DFT results

[r2SCAN] Nd2Ti2O7 (P21): volume = 12.4 Å³ per atom [experimental value: volume = 12.26 Å³/atom (293 K, diffraction)]
[MACE-MPA-0 (machine-learned potential)] SmHO₂ (P2₁/m, No. 11): volume = 12.3 Å³ per atom
[PBEsol] NaAlPH (P6₃mc, No. 186), at 2.5 gigapascals: volume = 16.2 Å³ per atom
[OFR2] TaSi₃C₂Ge₂ (P-4m2, No. 115): volume = 14.5 Å³ per atom
[HSE06] HfW (P2₁/m, No. 11): volume = 18.6 Å³ per atom
[r2SCAN] Ag₅AuCd₄ (P-1, No. 2): volume = 18.4 Å³ per atom
[PET-OMat-S (machine-learned potential)] Li₅NBr₂ (Immm, No. 71): volume = 17.5 Å³ per atom
[r2SCAN+rVV10] KNaSn₂O₃ (P2₁3, No. 198): volume = 18.3 Å³ per atom
[N12] MgTaCo₂ (Fm-3m, No. 225): volume = 13.2 Å³ per atom
[r2SCAN+rVV10] C₁₆H₁₉I₃N₂ (C2/m, No. 12): volume = 11.5 Å³ per atom
[PET-OMat-S (machine-learned potential)] SrCa3Ge2S8 (C2): volume = 26.1 Å³ per atom
[r2SCAN] Lu2RuO5 (P212121): volume = 12.0 Å³ per atom
[r2SCAN] La2Pd6SiB (R-3m): volume = 18.1 Å³ per atom
[r2SCAN] Rh₃Zn₅ (Cmmm, No. 65): volume = 13.4 Å³ per atom
[r2SCAN] Sc5HfN6 (C2/m): volume = 11.4 Å³ per atom
[r2SCAN] Y2IrZn (P21/m): volume = 22.3 Å³ per atom